Computed values

| formula | space group | system | measured | method | remark | result |
|---|---|---|---|---|---|---|
| fergusonite lanthanum orthoniobate | - | oxygen vacancy, 8f site at (0.15, 0.29, 0.66) | - | hybrid DFT (HSE06) | further charges may be stable | transition level below conduction band (+2/+1) 1.58 eV; transition level above valence band (+1/0) 3.86 eV; transition level below conduction band (+1/0) 1.51 eV |
| nickel tantalum oxide (NiTaO4) | No. 109 | - | - | DFT (r2SCAN) | - | Curie temperature 303 K; mean field temperature 473 K; Curie Weiss temperature 473 K; magnon bandwidth 481 meV; spin wave stiffness 527 meV Å²; exchange stiffness 3.3 pJ/m |
| Na3MnRh3S8 | R-3m | - | - | DFT (r2SCAN) | - | mean spins with what they induce (Mn) 3 μB |
| copper titanium sulfide (CuTi4S8) | No. 216 | - | - | DFT (r2SCAN) | - | resistivity rise at 300 K 0.38 % per K; resistivity at 77 K 16 μΩ cm; resistivity of 8nm wire along best of three axes at 300 K 160 μΩ cm; current weighted mean free path at 300 K 3.2 nm; Drude lifetime at 300 K 8.7 fs; electronic thermal conductivity by Wiedemann Franz at 300 K 5.6 W/(m K) |
| cesium hexafluoroiodate(V) | No. 148 | - | - | DFT (r2SCAN) | - | nearest neighbours (I–F) 2.00 Å; nearest neighbours (Cs–F) 3.12 Å |
| Be2Zn2TeSe3 | No. 6 | +2% biaxial (100) strain at constant perpendicular cell length | - | HSE12 | - | calculated smallest direct gap 2.555 eV; energy relative to the unstrained cell 8.211 meV/atom; mean in-plane stress, positive in tension 2.966 GPa |
| Mg3ZnBi intermetallic | No. 11 | - | - | DFT (r2SCAN) | - | electrons per atom (filled shells, Zn 3d) 10; band centre from the Fermi level (filled shells, Zn 3d) -7.69 eV; electrons per atom (filled shells, Bi 6s) 1.9; band centre from the Fermi level (filled shells, Bi 6s) -11.49 eV; electrons per atom (filled shells, Bi 6p) 4.7; band centre from the Fermi level (filled shells, Bi 6p) -3.06 eV |
| beryllium zinc phosphide (Be3Zn3P4) | No. 25 | - | - | DFT (PBEsol) | - | calculated band gap 0.47 eV |
| thallium manganese bromide (TlMnBr4) | No. 2 | - | - | hybrid DFT (HSE06) | - | sizes of the largest moments within atomic spheres (Mn) 3.98 μB |
| AgGaS2 | Pmn21 | - | AgGaS2 (I-42d): band gap 2.65 eV, band gap 2.73 eV (direct) | hybrid DFT (HSE06) | - | calculated least direct gap 0.84 eV; calculated band gap with spin-orbit coupling 0.73 eV; calculated least direct gap with spin-orbit coupling 0.84 eV |
| Ti3AlN(100) [Pm-3m] on top of TlBiS2(0001) [R-3m], coincidence cell 2 | - | - | - | r²SCAN+rVV10 | - | shortest distance across 2.45 Å; interface dipole 0.678 eV |
| hexagonal lanthanum(III) oxide | No. 164 | complex of a nitrogen substitutional on oxygen and a germanium substitutional on lanthanum | - | hybrid DFT (HSE06) | Ge_La–N_O(+5) may not be converged | net spin moment (charge +5) 1 μB |